First-principles data

Measurements on GdTiGe (I4/mmm) find a saturation moment per atom of 2.333 μB (polycrystal, 10 K, saturation magnetisation). With DFT-r2SCAN, we obtain for tetragonal GdTiGe (No. 139) a maximum local magnetic moment of 7.31 Bohr magnetons, a net magnetization of 1.63 T, a magnitude of the spin polarisation of the Fermi-level density of states of 38 % and an energy gain of the FM state over the most stable alternative spin configuration of 51 meV per magnetic atom.
With r2SCAN+U, we obtain for triclinic Bi2CoFeO6 (No. 1) a degree of spin polarisation of a current flowing in the best direction of 0.0 %, a maximum altermagnetic spin splitting of 0.00 eV and a mean altermagnetic spin-splitting energy ⟨ΔE⟩ of 0.000 eV.
With GW (G0W0 from PBE), we obtain for monoclinic ZrPtS4 (No. 10) (uniaxial [010] strain of +2%) a calculated energy gap of 1.18 eV.
With DFT-PBE, we obtain for Rh2BeTe (P4/nmm) a net magnetization of 0.00 μB/atom.
Experiment gives Fe3Si (Fm-3m) a volume of 11.24 Å³/atom (diffraction). With DFT-r2SCAN, we obtain for cubic Fe3Si (triiron silicide) (No. 221) a mean atomic volume of 11.6 Å^3/atom.
With PET-OMAD-S (machine-learned potential), we obtain for trigonal CaMg2As2 (No. 164) a lattice thermal conductivity at room temperature, averaged over x, y and z of 5.284 W/m·K, a κL perpendicular to c at room temperature of 5.547 W/m·K, a c-axis lattice thermal conductivity at room temperature of 4.758 W/m·K and an isotopically pure lattice thermal conductivity κ_pure at room temperature, averaged over x, y and z of 5.335 W/m·K.
With DFT-r2SCAN, we obtain for orthorhombic IrCu (No. 59) a mean atomic volume of 13.2 Å^3/atom.
With DFT-PBE, we obtain for cubic LuRh3H4 (No. 221) a formation energy from the elements of -0.30 eV atom⁻¹.
Calculations on MnPdTe (F-43m) with r2SCAN+rVV10 yield a mean atomic volume of 20.7 Å^3/atom.
With DFT-PBE, we obtain for cubic Nb3Rh (No. 223) (remark: doubtful) a mean density of states in a window of roughly ±0.2 eV centred on EF of 0.790 states/eV per atom.
Calculations on tetragonal Na2PtH4 (No. 123) with DFT-HSE06 yield a calculated energy gap of 0.53 eV.
Measurements on Zn (P63/mmc) find a = 2.66, c = 4.937 Å (hcp) and a density of 7.14 g/cm³ (distorted hcp, 298 K). With DFT-PBEsol, we obtain for hcp zinc a unit-cell edge length a of 2.609 angstrom, a lattice parameter c of 4.797 angstrom, a ρ of 7.676 g cm⁻³ and a mean nearest-neighbor separation of 2.609 angstrom.